Within r²SCAN, Rh2ZnH2 (I4/mmm) is found to have a net magnetic moment of 0.00 μB/atom. Within BLYP, AlB2N2P (P3m1) (-3% biaxial strain in the (0001) plane) is found to have an energy relative to the unstrained cell of 26.00 meV/atom and a mean in-plane stress, positive in tension of -14.31 GPa. Experimentally, Co2MnSn (Fm-3m) has a volume of 13.57 Å³/atom (diffraction). full-Heusler Co2MnSn was studied in r²SCAN, where its volume equals 13.2 Å³/atom. BaCrUO7 (Cmcm) was studied in r²SCAN+rVV10, where its density equals 6.78 g/cm³, its energy above competing phases equals 195 meV/atom and its cohesive energy equals 5.87 eV/atom. anti-Ruddlesden-Popper Na4OI2 was studied in HSE06, where its formation energy equals -1.35 eV/atom. Within r²SCAN, BaMgScF7 (Amm2) is found to have an electronic permittivity of 2.32, a lowest optical vibration at Γ of 47 cm⁻¹, a highest vibration at Γ, with the longitudinal shift of 636 cm⁻¹ and a mean frequency of the polar vibrations of 93 cm⁻¹. Within r²SCAN, SnReCl6 (R3) is found to have a net magnetic moment of 0.00 μB/atom. Within a Pourbaix diagram (r²SCAN, with tabulated energies of ions and oxides), Y3AlO6 (Cmc21) (pH: 7) is found to have a driving force to decompose in water at pH 7 and 1.23 V of 0.14 eV per atom, a share of its atoms other than O and H that dissolve or leave as gas at pH 7 and 1.23 V of 75 % and a volume of the solids with oxygen that it turns into at pH 7 and 1.23 V, over its own of 0.4. Within PET-MAD, on a structure that it relaxed and DFT didn't, the (1 0 0) face of GdCu (Pm-3m) is found to have an adsorption energy of H by a learned potential, which relaxed the structure of -0.78 eV, an adsorption energy of N by a learned potential, which relaxed the structure of -1.71 eV and an adsorption energy of H less that of N by a learned potential, which relaxed the structure of 0.93 eV. Within r²SCAN, PbZrF8 (P-4) is found to have a density of 6.64 g/cm³ and a cohesive energy of 4.54 eV/atom. Within r²SCAN+rVV10, LiLaPo2 (P-3m1) is found to have a formation energy of -1.32 eV/atom. Experiment gives RuB2 (Pmmn) a density of 7.567 g/cm³ (X-ray). Within r²SCAN, RuB2 (R-3m) is found to have a density of 7.61 g/cm³ and a states at Fermi level of 0.516 per eV per atom. TlIn2Bi2 (P-3m1) was studied in anisotropic Eliashberg theory in PBEsol, where its superconducting temperature by anisotropic Eliashberg theory equals 1.3 K. wurtzite AlN (P63mc) (-1.5% biaxial strain in the (0001) plane) was studied in MEAM (force field), where its energy relative to the unstrained cell equals 5.451 meV/atom and its mean in-plane stress, positive in tension equals -5.719 GPa. Within r²SCAN, Sc4Ga13 (Cmmm) is found to have a formation energy of -0.38 eV/atom. Within r²SCAN+rVV10, K2TlTe6 (I4/mmm) is found to have a width of the hyperbolic range of photon energy of 2.89 eV, a chroma C* of 2, a lightness L* of 86, a redness a* of 0.00, a yellowness b* of 2 and a least plasma energy over polarisations of 0.33 eV. Within HSE06, CaBiO2Cl (P21/m) is found to have a static dielectric constant of 13.6. Within r²SCAN, B3As2Bi (P3m1) (fixed B3As2Sb cell) is found to have a computed band gap of 0.31 eV. Na2HgO2 (I4/mmm) was studied in mBJ, where its mean electron effective mass equals 0.78 m_e. Within r²SCAN, ScAlB2 (R3m) is found to have a volume of 11.9 Å³/atom. Within r²SCAN, RaHfS3 (I4/mcm) is found to have a net magnetic moment of 0.00 μB/atom. AlB2-type MgB2 (under 10 GPa) was studied in PET-OMat-S (machine-learned potential), where its lowest optical phonon at the zone centre (negative if imaginary) equals 359.2 cm⁻¹. Within phonons alone in PBEsol, at 300 K, Li6TlPo (R-3m) is found to have a mean free path of electrons at 300 K of 7.1 nm. ZrNI (R-3m) was studied in r²SCAN+rVV10, where its lowest optical vibration equals 65 cm⁻¹ and its highest vibration at Γ, with the longitudinal shift equals 666 cm⁻¹.